First-principles data

Hf3ZrS5Se3 (space group Cm) was studied in r2SCAN+D3(BJ)-ATM, where its computed max. energy gap near EF equals 0.725 eV and its computed gap between the highest occupied and lowest unoccupied levels equals 0.725 eV. A two-dimensional crystal of SnBiAuTe4 was studied in PW91, where its computed band-gap energy equals 0.00 eV. Within DFT (PBEsol), the (100) surface of Na3PSe4 (space group P-421c) (11.1 Å film) (remark: doubtful: it includes the strain energy of another functional's geometry) is found to have a surface energy γ of 0.28 J/m^2. Within DFT (PBE), Hf2OS (space group P63/mmc) is found to have a mass per unit volume of 11.65 g/cc, a decomposition energy ΔEd (compound minus competing phases) of 411 meV per atom, a cohesion energy of 6.40 eV atom⁻¹ and a density of states at the Fermi level of 0.36 per eV per atom. D022 TaAl3 (-3.6% (110) biaxial strain) was studied in r2SCAN meta-GGA, where its wavenumber of the lowest-lying optical phonon at the Brillouin zone centre (negative if imaginary) equals 181.9 cm-1. Cs2SnBi2 (space group Ibam) was studied in HSE06 hybrid DFT, where its computed band-gap energy equals 0.91 eV. Mn4NiSiP4 (space group I-42m) was studied in r2SCAN meta-GGA, where its maximum on-site magnetic moment equals 3.61 Bohr magnetons, its μ0M equals 0.00 T and its energy of the lowest non-ferromagnetic order relative to the ferromagnetic state equals -307 meV per magnetic atom. zinc-blende AlAs was studied in PW91, where its average volume per atom equals 23.5 Å3/atom. Experiment gives it a volume of 22.67 Å³/atom (diffraction). Within DFT (PBE), CaIr4B4 (space group P42/n) is found to have a bulk modulus B of 223 GPa. Within r2SCAN meta-GGA, LiNi2H3 (space group Immm) is found to have a mass per unit volume of 5.50 g/cc, a decomposition energy ΔEd (compound minus competing phases) of 64 meV per atom, a cohesion energy of 3.16 eV atom⁻¹ and a density of states at the Fermi level of 0.20 per eV per atom. Cs2CuInBr6 (space group P4/mmm) was studied in HSEsol, where its computed band-gap energy equals 0.10 eV. Within r2SCAN+rVV10, Th3Pt3Sb4 (space group I-43d) is found to have a bulk modulus B of 126 GPa. In2AlAs3 (space group Imm2) (same cell size and shape as In2AlP3) was studied in revTPSS, where its directional harmonic mean hole mass ⟨1/mh*⟩⁻¹ equals 0.172 m_e. Within r2SCAN+D3(BJ), LaPb3 (space group Pm-3m) is found to have an average volume per atom of 29.5 Å3/atom. In the lab, it shows a volume of 30.16 Å³/atom (diffraction). Within revPBE+D3, wurtzite HgTe is found to have a wavenumber of the lowest-lying optical phonon at the Brillouin zone centre (negative if imaginary) of 19.52 cm-1. Within DFT (PBEsol), LaTe (space group P63/mmc) (remark: doubtful) is found to have a mean Fermi speed of 3.750 10⁵ m/s.